{"formula": "Ag (Fm-3m, 1200 K): Enthalpy of mixing of the fcc Ag-Pd solid solution with 20 at.% Pd at 1200 K, per mole of alloy atoms, from pure solid Ag and Pd (negative is exothermic)", "source": "measured", "value [cal/g-atom]": -1115}